Simulation summary

YMg14Cu (P-6m2, No. 187) by r2SCAN meta-GGA -> colour CIELAB (L*) 92, colour CIELAB (a*) 0.00, colour CIELAB (b*) 2, colour CIELAB (C*) 2
ordered InSb0.5As0.5 (P4/mmm, No. 123), superlattice, 1/1 stacking by HSE06 hybrid DFT -> calculated band gap 0.00 eV; vs expt.: InSb0.5As0.5 (alloy, zinc blende, F-43m): band gap = 0.11 eV (film, 5 K, magneto-infrared transmission)
Ni2Cu8Au (C2/m) by r2SCAN meta-GGA -> resistivity times mean free path along worst axis 9.28 ×10⁻¹⁶ Ω m²
CoCrWO6 (P42nm, No. 102) by r²SCAN+U -> mean electron effective mass 1.10 m_e
ScPdSi(11-20) slab (P-6m2, No. 187), 10.6-Å-thick slab by r²SCAN-L (remark: doubtful: the cells may differ in a second way, such as a distortion that only some of them made, so their differences needn't come from the stated change) -> work function 4.13 eV
Ag5In3 (C2/m, No. 12) by r2SCAN meta-GGA -> calculated band gap 0.00 eV
MgPd7As2Te2 (I4/mmm, No. 139) by r2SCAN meta-GGA -> density of states within about 0.4 eV of the Fermi level 0.392 states/eV per atom
hexagonal GaN, B–Ga complex (B(Ga)–Ga(i)) by HSE06 hybrid DFT -> metastable transition level above valence band (+2/+1) 1.19 eV, metastable transition level below conduction band (+2/+1) 2.01 eV
ZnTeO4 (Pnc2) by r2SCAN meta-GGA (remark: without LO-TO splitting) -> highest zone-center phonon frequency 748 cm-1
SrBOF3 (P21/c, No. 14) by r2SCAN meta-GGA -> highest polar longitudinal frequency 1268 cm-1
TaN(10-10) [P-6m2]/PrMg2(111) interface, fit 3 by r²SCAN+rVV10 -> work of separation 2.33 J/m², shortest distance across 2.11 Å, contact potential 2.19 eV
YInO3 (P63cm), Zr on Y's site, site 2a at 0 0 0, in the growth that favours it most by r²SCAN with HSE06 band edges -> formation energy with Fermi level in mid gap -0.77 eV
Mn6Ni16P7 (Fm-3m, No. 225) by PBEsol+DMFT at 600 K with a fixed double counting -> magnetic ions' share of the states at the poorer edge of the gap by DMFT, taken as 0 if there is no gap or a wide band sets it 0.00 %
Ca3Cu7Al2 (R-3m, No. 166) by r2SCAN meta-GGA -> nearest neighbours (Cu–Al) 2.50 Å, nearest neighbours (Cu–Cu) 2.58 Å, nearest neighbours (Ca–Cu) 3.03 Å, nearest neighbours (Ca–Al) 3.04 Å
C12H15N2O4Re (P-1, No. 2) by r²SCAN+rVV10 -> electrons per atom (filled shells, C 2p) 2.9, band centre from the valence band top (filled shells, C 2p) -4.50 eV, electrons per atom (filled shells, O 2p) 4.7, band centre from the valence band top (filled shells, O 2p) -2.57 eV
BiAsO4 (I41/amd) by r2SCAN meta-GGA -> volume 14.2 Å³/atom; vs expt.: BiAsO4 (P21/c): volume = 13.35 Å³/atom (diffraction)